DFT results

* hcp Y [P63/mmc, No. 194], under biaxial strain of +1% in the (0001) plane: DFT-PBEsol density of states within about 0.2 eV of the Fermi level 1.913 states/eV per atom, mean Fermi velocity 2.676 10⁵ m/s, Drude plasma energy (mean over directions) 4.134 eV, Drude plasma energy (in the basal plane) 3.462 eV, Drude plasma energy (along c) 5.225 eV, resistivity times mean free path, ρλ (mean over directions) 10.07 10⁻¹⁶ Ω m²
* WOCl3 [Imm2, No. 44], ISPIN = 1: DFT-r2SCAN theoretical band gap 0.87 eV
* Hg3AlOF7 [Cm, No. 8]: r2SCAN+D4 density 7.80 g/cm³
* CsTl3F4 [Cm]: DFT-r2SCAN energy above competing phases 14 meV/atom
* KYbLuF6 [P-6, No. 174]: DFT-PBEsol energy to lift an f electron into the empty bands, in the Hubbard-I limit 3.5 eV
* TlWF7 [P3]: DFT-r2SCAN net moment 0.00 μB/atom
* FrLaO2 [P3121, No. 152]: DFT-HSE06 energy of formation -2.47 eV/atom
* CaGeN2 [R-3m, No. 166]: DFT-PBEsol density 3.389 g/cm³, mean distance to the nearest neighbour 1.881 Å, lattice constant a 3.715 Å, lattice constant c 17.30 Å, mean distance from the Ge site to its 2 nearest neighbours 1.689 Å
* CaCuO2 [P4/mmm, No. 123], under biaxial strain of +2% in the (100) plane: DFT-PBEsol lattice constant c 3.211 Å, density 4.773 g/cm³, mean distance to the nearest neighbour 2.049 Å, shortest distance from O to its first shell of neighbours 1.887 Å, longest distance from O to its first shell of neighbours 1.947 Å, strain normal to the (100) plane -1.148 %; vs experiment: unstrained CaCuO2 (P4/mmm): a = 3.853, c = 3.177 Å (powder)
* Ca2RuRh3 [R-3m, No. 166]: r2SCAN+rVV10 energy of formation -0.29 eV/atom
* ThRhAs [Pnma]: DFT-PBEsol density 11.22 g/cm³, states at Fermi level 0.21 per eV per atom
* AcH2 [Fm-3m, No. 225], (111) face, thickness t = 6.7 Å: r2SCAN+rVV10 theoretical band gap 0.00 eV
* YB2 [P6/mmm, No. 191], cell parameters taken from LuB2: DFT-PBEsol phonon-limited resistivity at 300 K 12.3 μΩ cm; vs experiment: unstrained YB2 (P6/mmm): resistivity = 39 μΩ cm (298 K)
* SiGa [F-43m, No. 216]: DFT-PBEsol (remark: doubtful) lattice constant a 5.583 Å, mean distance to the nearest neighbour 2.417 Å
* CsTi2Cu2As3 [P-4m2, No. 115]: DFT-r2SCAN largest atomic moment 0.26 μB, magnetisation 0.04 T, size of the spin polarisation at Fermi level 18 %, lead of parallel spins over the best other order 0.0 meV per magnetic atom
* CsWAsO6 [P4122, No. 91]: DFT-r2SCAN volume 13.6 Å³/atom